{"compound": "Fe₅Ga₃", "space_group": "Cmmm", "method": "revTPSS", "site magnetic moment (max.) [Bohr magnetons]": 2.23, "net magnetization [T]": 1.28, "abs((N_↑ − N_↓)/(N_↑ + N_↓)) at E_F [%]": 42, "ferromagnetic stabilization energy relative to the lowest competing magnetic order [meV per magnetic atom]": 58}
{"compound": "Ca2MnWO6", "space_group": "R3", "method": "HSE06", "site magnetic moment (max.) [Bohr magnetons]": 4.14, "net magnetization [T]": 0.00, "ferromagnetic stabilization energy relative to the lowest competing magnetic order [meV per magnetic atom]": -6, "expt.": "Ca2MnWO6 (P21/c): ordered moment 4.91 μB (for Mn, 1.9 K, neutron powder diffraction)"}
{"compound": "CaLaN₄", "space_group": "I4₁/amd", "method": "r2SCAN", "remark": "the magnetic order is undecided", "site magnetic moment (max.) [Bohr magnetons]": 0.11, "net magnetization [T]": 0.00, "abs((N_↑ − N_↓)/(N_↑ + N_↓)) at E_F [%]": 0.00, "ferromagnetic stabilization energy relative to the lowest competing magnetic order [meV per magnetic atom]": -3}
{"compound": "Al₂B₂Fe₃", "space_group": "P2/m", "method": "r2SCAN", "site magnetic moment (max.) [Bohr magnetons]": 1.84, "net magnetization [T]": 0.00, "abs((N_↑ − N_↓)/(N_↑ + N_↓)) at E_F [%]": 0.00, "ferromagnetic stabilization energy relative to the lowest competing magnetic order [meV per magnetic atom]": -67}
{"compound": "IrO₅Sr₃", "space_group": "P4/mbm", "method": "r2SCAN", "remark": "the magnetic order is undecided", "site magnetic moment (max.) [Bohr magnetons]": 0.33, "net magnetization [T]": 0.00, "ferromagnetic stabilization energy relative to the lowest competing magnetic order [meV per magnetic atom]": -2}
{"compound": "Tb2Cr2C3", "space_group": "C2/m", "method": "r2SCAN", "remark": "4f moments left out", "site magnetic moment (max.) [Bohr magnetons]": 0.77, "net magnetization [T]": 0.00, "abs((N_↑ − N_↓)/(N_↑ + N_↓)) at E_F [%]": 0.00, "ferromagnetic stabilization energy relative to the lowest competing magnetic order [meV per magnetic atom]": -9}
{"compound": "NiSe₆SnY₂", "space_group": "C2/m", "method": "r²SCAN+rVV10", "site magnetic moment (max.) [Bohr magnetons]": 1.40, "net magnetization [T]": 0.00, "ferromagnetic stabilization energy relative to the lowest competing magnetic order [meV per magnetic atom]": -7}
{"compound": "MgMn₈O₃₀Si₁₀", "space_group": "P1", "method": "HSE06", "remark": "the magnetic order is undecided", "site magnetic moment (max.) [Bohr magnetons]": 4.25, "net magnetization [T]": 0.00, "ferromagnetic stabilization energy relative to the lowest competing magnetic order [meV per magnetic atom]": -7}
{"compound": "BaNiO₆SrW", "space_group": "F4̄3m", "method": "r²SCAN+U", "site magnetic moment (max.) [Bohr magnetons]": 1.72, "net magnetization [T]": 0.00, "ferromagnetic stabilization energy relative to the lowest competing magnetic order [meV per magnetic atom]": -13}
{"compound": "CaAgNiReO6", "space_group": "P21", "method": "r²SCAN+U", "site magnetic moment (max.) [Bohr magnetons]": 1.70, "net magnetization [T]": 0.00, "ferromagnetic stabilization energy relative to the lowest competing magnetic order [meV per magnetic atom]": -13}
{"compound": "CoFeGe₂", "space_group": "P3̄1m", "method": "r2SCAN", "remark": "the magnetic order is undecided", "site magnetic moment (max.) [Bohr magnetons]": 2.37, "net magnetization [T]": 0.00, "abs((N_↑ − N_↓)/(N_↑ + N_↓)) at E_F [%]": 0.00, "ferromagnetic stabilization energy relative to the lowest competing magnetic order [meV per magnetic atom]": -1}
{"compound": "PdCrTe2", "space_group": "P-3m1", "method": "r2SCAN", "site magnetic moment (max.) [Bohr magnetons]": 3.43, "net magnetization [T]": 0.00, "abs((N_↑ − N_↓)/(N_↑ + N_↓)) at E_F [%]": 0.00, "ferromagnetic stabilization energy relative to the lowest competing magnetic order [meV per magnetic atom]": -49}
{"compound": "Mn₄Ni₂O₁₂Zn₃", "space_group": "C2/c", "method": "r²SCAN+U", "site magnetic moment (max.) [Bohr magnetons]": 3.34, "net magnetization [T]": 0.54, "ferromagnetic stabilization energy relative to the lowest competing magnetic order [meV per magnetic atom]": -15}